{"compound": "BaCuSiTe3", "space_group": "Pc, no. 7", "method": "r2SCAN+rVV10", "shear modulus [GPa]": 15, "Young's modulus [GPa]": 37}
{"compound": "La4Ni2In3", "space_group": "P2/m, no. 10", "method": "r²SCAN", "shear modulus [GPa]": 21.2, "Young's modulus [GPa]": 56.2, "Poisson ratio": 0.32, "density [g/cm³]": 7.08, "hydrostatic bulk modulus [GPa]": 51.7, "universal anisotropy index": 1.0}
{"compound": "Ta5VC6", "space_group": "C2/m", "method": "r²SCAN", "shear modulus [GPa]": 224, "Young's modulus [GPa]": 544, "Poisson ratio": 0.21, "density [g/cm³]": 13.1, "hydrostatic bulk modulus [GPa]": 316, "universal anisotropy index": 0.15}
{"compound": "cubic BaZrO3", "space_group": "Pm-3m", "method": "r²SCAN", "shear modulus [GPa]": 101, "Young's modulus [GPa]": 250, "observed": "shear modulus 103 GPa (cubic perovskite), Young's modulus 243 GPa"}
{"compound": "Sr2MgIr3Sn4", "space_group": "P-4m2, no. 115", "method": "r²SCAN", "shear modulus [GPa]": 23.7, "Young's modulus [GPa]": 65.7, "Poisson ratio": 0.38, "density [g/cm³]": 8.98, "hydrostatic bulk modulus [GPa]": 92.7}
{"compound": "Gd2MoO6", "space_group": "C2/c", "method": "r²SCAN", "shear modulus [GPa]": 54.5, "Young's modulus [GPa]": 142, "Poisson ratio": 0.30, "density [g/cm³]": 7.06, "hydrostatic bulk modulus [GPa]": 117, "universal anisotropy index": 0.39}
{"compound": "TlBi2O6", "space_group": "P42/mnm, no. 136", "method": "r²SCAN", "shear modulus [GPa]": 51, "Young's modulus [GPa]": 136}
{"compound": "TiAsTe", "space_group": "Immm, no. 71", "method": "r²SCAN", "shear modulus [GPa]": 70, "Young's modulus [GPa]": 165}
{"compound": "RhPt6Ag", "space_group": "P4/mmm, no. 123", "method": "r²SCAN", "shear modulus [GPa]": 78.5, "Young's modulus [GPa]": 212, "Poisson ratio": 0.35, "density [g/cm³]": 18.7, "hydrostatic bulk modulus [GPa]": 237, "universal anisotropy index": 0.37}
{"compound": "Ti6Ru7Al16", "space_group": "Fm-3m, no. 225", "method": "r²SCAN", "shear modulus [GPa]": 81.9, "Young's modulus [GPa]": 208, "Poisson ratio": 0.27, "density [g/cm³]": 5.38, "hydrostatic bulk modulus [GPa]": 153, "universal anisotropy index": 0.43}
{"compound": "Na2Li3CoO4", "space_group": "Pnnm, no. 58", "method": "r2SCAN+U", "shear modulus [GPa]": 48.0, "Young's modulus [GPa]": 119, "Poisson ratio": 0.24, "density [g/cm³]": 3.01, "hydrostatic bulk modulus [GPa]": 75.8, "universal anisotropy index": 0.13}
{"compound": "KScO2", "space_group": "R-3m, no. 166", "method": "r²SCAN", "shear modulus [GPa]": 69.4, "Young's modulus [GPa]": 172}
{"compound": "aragonite CaCO3", "space_group": "Pnma, no. 62", "method": "r²SCAN", "shear modulus [GPa]": 39, "Young's modulus [GPa]": 99, "observed": "shear modulus 39 GPa (aragonite, 298 K, polycrystalline average), Young's modulus 92.6 GPa (aragonite)"}
{"compound": "LaRu2SiP", "space_group": "I4mm, no. 107", "method": "r²SCAN", "shear modulus [GPa]": 89.4, "Young's modulus [GPa]": 217, "Poisson ratio": 0.21, "density [g/cm³]": 7.61, "hydrostatic bulk modulus [GPa]": 114, "universal anisotropy index": 0.85}
{"compound": "Ca2SiN2", "space_group": "Cmce, no. 64", "method": "r²SCAN", "shear modulus [GPa]": 50.4, "Young's modulus [GPa]": 127, "Poisson ratio": 0.27, "density [g/cm³]": 2.99, "hydrostatic bulk modulus [GPa]": 90.2, "universal anisotropy index": 0.93}
{"compound": "Heusler Ni2MnSb", "space_group": "Fm-3m, no. 225", "method": "r²SCAN", "shear modulus [GPa]": 28.7, "Young's modulus [GPa]": 81.0, "Poisson ratio": 0.41, "density [g/cm³]": 8.91, "hydrostatic bulk modulus [GPa]": 149, "universal anisotropy index": 25}